Calculated properties

When tetragonal V4ZnAl [No. 123] is calculated with r2SCAN meta-GGA, the V/N is 14.0 Å3/atom.

We ran SevenNet-0+D3(BJ) (machine-learned potential) on Na3MnO4 [I-42m] and found that its V/N is 13.3 Å3/atom.

When tetragonal LiYAsH [No. 129] is calculated with r²SCAN+rVV10, the V/N is 17.0 Å3/atom.

We ran r2SCAN meta-GGA on Hf2FeCo [P4/mmm] and found that its V/N is 15.7 Å3/atom.

We ran r²SCAN+rVV10 on rhombohedral Mg2CoZn3 [No. 166] and found that its V/N is 14.7 Å3/atom.

When Ca3CdO4 [Pmmm] is calculated with r2SCAN meta-GGA, the V/N is 13.7 Å3/atom.

When triclinic Co4FePtNi12 [No. 2] ([100] axis strained uniaxially by -2%) is calculated with EAM (force field), the V/N is 11.0 Å3/atom.

We ran r2SCAN meta-GGA on tetragonal Co4(CN2)N3 [No. 115] and found that its V/N is 10.5 Å3/atom.

When trigonal BaMg2O3 [No. 164] is calculated with r2SCAN meta-GGA, the V/N is 12.6 Å3/atom.

We ran PET-OMat-S (machine-learned potential) on BaIr2As2 [I4/mmm] and found that its V/N is 21.9 Å3/atom.

When titanite-type CaGe2O5 [No. 15] ((001)-plane biaxial strain: -2%) is calculated with DFT (PBEsol), the V/N is 11.1 Å3/atom. In experiments on unstrained CaGe2O5 (P1), the volume is 11.28 Å³/atom (diffraction).

We ran r²SCAN+rVV10 on C7H13Cl3HgN2 [Cc] and found that its V/N is 11.6 Å3/atom.

We ran AM05 on tetragonal ZnIn2GeN4 [No. 121] and found that its V/N is 13.5 Å3/atom.

When hexagonal ScPdGa [No. 187] is calculated with HSE06 hybrid DFT, the V/N is 17.4 Å3/atom.

We ran r2SCAN meta-GGA on MgWF6 [Fm-3m] and found that its V/N is 15.2 Å3/atom.

We ran r2SCAN meta-GGA on Al3B4N7 [R3m] (-0.5% uniaxial strain along [11-20]) and found that its V/N is 7.8 Å3/atom.